Simulation summary

| crystal | space group | system | method | remark | result | observed |
|---|---|---|---|---|---|---|
| Ru4OsCrTi6 | Immm | - | r2SCAN | - | total magnetic moment per atom 0.12 μB/atom | - |
| Ca5Pd2Au | I4/mcm | (110) surface, ending in half a plane of Pd over 2 Ca | r2SCAN | - | workfunction 2.91 eV | - |
| MnOF | Pmmn | - | r2SCAN+rVV10 | - | heat of formation -2.39 eV atom⁻¹ | - |
| VZn2O4 | Imma | T = 300 K | r2SCAN+U | - | ω at 50% κph accumulation 60 1/cm; ω at 90% κph accumulation 210 1/cm | - |
| ordered K0.5Li0.5NpBr4 | P-1 | - | r2SCAN+rVV10 | - | effective hole mass along a direction tilted 7° from the c axis 2.2 m_0; hole effective mass at 21° from the normal to the ac plane 10 m_0; hole band mass in a direction inclined at 19° to [100] 39 m_0 | - |
| Mo5B2P | I4/mcm | - | r2SCAN | - | Mo 4d PDOS at EF (states/eV/Mo atom) 0.87; B 2p PDOS at EF (states/eV/B atom) 0.090; P 3p PDOS at EF (states/eV/P atom) 0.088 | - |
| Tl4(TeO3)3 | R3 | - | HSE06 | - | total magnetic moment per atom 0.00 μB/atom | - |
| MgB2GeO6 | R-3 | +1.5% [1-100]/[0001] shear strain | PBEsol | - | computed minimum direct band gap 4.607 eV | - |
| zirconium digermanide (010) (Cmcm)/gallium nitride (110) (F-43m) | - | - | r2SCAN+rVV10 with HSE06 band edges | this method failed a lab check: a barrier's change between two metals on one substrate | Ec − EF at the interface 0.88 eV; EF − Ev at the interface 2.13 eV | - |
| Ca5SrO6 | C2/m | point defect Li_Ca, Wyckoff position 4h (0, 0.17, 0.5), at the chemical potential limit most favourable to the defect | r2SCAN with HSE06 band edges | further charges may be stable | E_form at the VBM (q = +1) 2.25 eV; E_form at the VBM (q = 0) 1.57 eV; E_form at the VBM (q = -1) 2.50 eV | - |
| amorphous Te-As (22 at.% As, balance Te) | - | - | r2SCAN+rVV10 | a learned potential made the glass | ρ 5.543 g/cm3; mean coordination 2.37; average bond length 2.746 Å; per-atom formation energy 0.125 eV atom⁻¹ | - |
| HfCdO3(0001) | R-3 | - | r2SCAN | - | surface energy 0.75 J/m^2 | - |
| RbZn2BO3Cl2 | R32 | T = 300 K | r2SCAN | - | median velocity of the phonons responsible for heat conduction 1.7 km s⁻¹ | - |
| Ag2BaSiTe2S2 | C2 | - | r2SCAN+rVV10 shifted to the HSE06 gap | - | computed absorption threshold measured from the band-gap energy 0.99 eV; direct optical absorption onset E_onset at 10 μm⁻¹ 3.03 eV; α_dir(589 nm) 0.54 per μm; ideal solar cell efficiency η (thickness L = 0.5 μm, direct absorption) 12.3 % | - |
| Gd2Co3Zn14 | R-3m | - | r2SCAN | - | total magnetic moment per atom 0.00 μB/atom | - |
| Co3CuAl4 | P4/mmm | - | r2SCAN | - | total magnetic moment per atom 0.00 μB/atom | - |
| Ba2ZnPuS5 | Cmc21 | - | r2SCAN+rVV10 shifted to the HSE06 gap | - | computed absorption threshold measured from the band-gap energy 0.30 eV; direct optical absorption onset E_onset at 10 μm⁻¹ 2.95 eV; α_dir(589 nm) 8.3 per μm; ideal solar cell efficiency η (thickness L = 0.5 μm, direct absorption) 22.8 % | - |
| ScMn3Ba4O12 | R-3m | - | r2SCAN+U | - | Bader volume averaged over Ba sites 21.8 Å3; Bader volume averaged over Mn sites 6.5 Å3; Bader volume averaged over Sc sites 8.2 Å3; Bader volume averaged over O sites 12.6 Å3 | - |
| rhombohedral Bi2Te3 | R-3m | self-trapped electron | r2SCAN+rVV10 | no self-trapped carrier was found | trapping energy E_trap 0.00 eV | - |
| BaFBr | Pnma | - | r2SCAN | - | lowest ω_opt(Γ) (< 0 if imaginary) 17.87 1/cm; average electronic part of the relative permittivity 2.597; long-wavelength index of refraction (isotropic average) 1.612 | BaFBr (P4/nmm): refractive index = 1.738 (powder, at 589 nm, in the basal plane, grain immersion in white light) |
| FeCaAsF | P4/nmm | T = 300 K | r2SCAN | - | frequency at which the normalised accumulated lattice thermal conductivity for 100 nm crystallites reaches 50% 99 1/cm; frequency at which the normalised accumulated lattice thermal conductivity for 100 nm crystallites reaches 90% 251 1/cm | - |
| V2MnBaO8 | P-3 | - | r2SCAN+U shifted to the HSE06 gap | - | direct optical absorption onset E_onset at 1 μm⁻¹ 3.77 eV; computed absorption threshold measured from the band-gap energy 0.09 eV; direct optical absorption onset E_onset at 10 μm⁻¹ 3.87 eV; α_dir(589 nm) 0.00 per μm; ideal solar cell efficiency η (thickness L = 0.5 μm, direct absorption) 0.3 % | - |
| ZnSnAsP | I-42d | configurationally random alloy | HSE06 | - | computed E_gap 1.22 eV | - |
| Na5NbS4Cl2 | Amm2 | - | r2SCAN+rVV10 | - | magnitude of CQ(Cl) 3.33 MHz; highest zero-field quadrupole resonance frequency of the Cl nuclei 1.75 MHz | - |
| SnGeBi2S5 | R3m | - | rVV10 | - | lowest ω_opt(Γ) (< 0 if imaginary) 25.99 1/cm | - |
| MoTeO6 | R-3 | point defect Mo_i | r2SCAN with HSE06 band edges | further charges may be stable | (4+/2+) charge transition level above the VBM 2.67 eV; (4+/2+) charge transition level below the CBM 0.21 eV | - |
| Al0.5625Ga0.4375As0.9375Sb0.0625/In0.1875Ga0.8125As0.9375Sb0.0625 heterojunction (substrate: InP(001)) | - | - | HSE06 with spin–orbit coupling | - | conduction band offset ΔEc (positive if lower in Al0.5625Ga0.4375As0.9375Sb0.0625) -0.650 eV; valence band offset ΔEv (positive if lower in In0.1875Ga0.8125As0.9375Sb0.0625) -0.247 eV; computed bandgap of Al0.5625Ga0.4375As0.9375Sb0.0625 1.445 eV; computed bandgap of In0.1875Ga0.8125As0.9375Sb0.0625 0.548 eV | - |
| Ba2ZnN2 | I4/mmm | C on N's site | r2SCAN with HSE06 band edges | - | number of singly occupied orbitals in the +1 charge state 2; number of singly occupied orbitals in the 0 charge state 1; number of singly occupied orbitals in the -1 charge state 0.00 | - |
| PaLa2K2Se6 | C2/m | - | r2SCAN+rVV10 | - | energy separation to the next valence band of the same spin 1.77 eV; energy distance to the opposite-spin VBM 1.81 eV | - |
| Zr4MgSn | I422 | - | r2SCAN | - | atomic volume 22.7 A^3/atom | - |
| Ni2Fe2Mn3 | Imm2 | - | MACE-MPA-0 (machine-learned potential) | - | bulk modulus B0 110 GPa | - |
| olivine FePO4 | - | - | r2SCAN+U | - | RMS atomic displacement (O, a axis, 298 K) 0.081 Å; root-mean-square displacement of oxygen atoms along b at 298 K 0.088 Å; rms thermal displacement of O atoms parallel to c at 298 K 0.084 Å | - |